Calculated properties

Calculations on low-temperature argyrodite SnAg₈Se₆ (r2SCAN-optimized structure) with r2SCAN with independent particles and HSE06's gap, where absorption reaches 1 per μm (remark: it relaxed far from the starting structure) yield a calculated optical (excitonic) gap of 0.96 eV. In the lab, it shows an optical gap of 0.83 eV (β', 295 K, absorption edge).
Calculations on InBr (Cmcm) (using the r2SCAN-rVV10 relaxed structure) with r2SCAN+rVV10 with independent particles and HSE06's gap, where absorption reaches 1 per μm (remark: by direct transitions alone, 0.50 eV above the indirect gap) yield a calculated optical (excitonic) gap of 1.71 eV. In experiments on InBr (Cmcm), the band gap is 2.13 eV (an indirect exciton gap, at 2 K, by wavelength-modulated absorption, on a single crystal).